Sc2Zr3Sn3B [P63/mcm] by a learned potential, quasi-harmonic to first order, on a structure that the potential relaxed and DFT didn't -> direction-averaged linear CTE at room temperature (MLIP) 9.2 ×10⁻⁶ K⁻¹, linear thermal expansivity α averaged over 300–1000 K with a machine-learned force field 9.7 ×10⁻⁶ K⁻¹, thermodynamic Grüneisen parameter at room temperature computed with a machine-learned interatomic potential 1.54, (∂P/∂T)_V at room temperature from a machine-learned interatomic potential 2.90 MPa/K, a-axis CTE at room temperature (MLIP) 7.5 ×10⁻⁶ K⁻¹, αb (300 K, MLIP) 7.5 ×10⁻⁶ K⁻¹
Mn2HgS3 [Imm2, no. 44], (100) surface, t_film = 4.1 Å by revPBE -> net magnetization 1.7 μB/atom
GdNi5 [P6/mmm, no. 191] by r2SCAN -> crystallographic density Dx 9.35 g/cm^3, crystal binding energy relative to isolated atoms 4.82 eV per atom, D(EF) 0.708 per eV per atom; vs observed: density = 9.07 g/cm³ (CaCu5 type, X-ray density from lattice constants)
BiB3O6 [R3, no. 146] by r2SCAN -> bulk modulus K 160 GPa; vs observed: BiB3O6 (C2): bulk modulus = 38 GPa (high-pressure powder XRD)
NaBaCaNbO5 [P4/nmm, no. 129] by r2SCAN -> crystallographic density Dx 4.77 g/cm^3, crystal binding energy relative to isolated atoms 5.77 eV per atom
silver subfluoride (Ag2F) [P-3m1, no. 164] by PBEsol (remark: without LO-TO splitting) -> highest Γ-point phonon frequency 261 cm^-1
K2AgAuCl6 [P21/c] by r2SCAN+rVV10 -> crystallographic density Dx 3.75 g/cm^3, formation energy with respect to competing phases 3 meV atom⁻¹, crystal binding energy relative to isolated atoms 2.96 eV per atom
Cs2PbCl6 [Fm-3m, no. 225] by HSE06 -> theoretical band gap 2.4 eV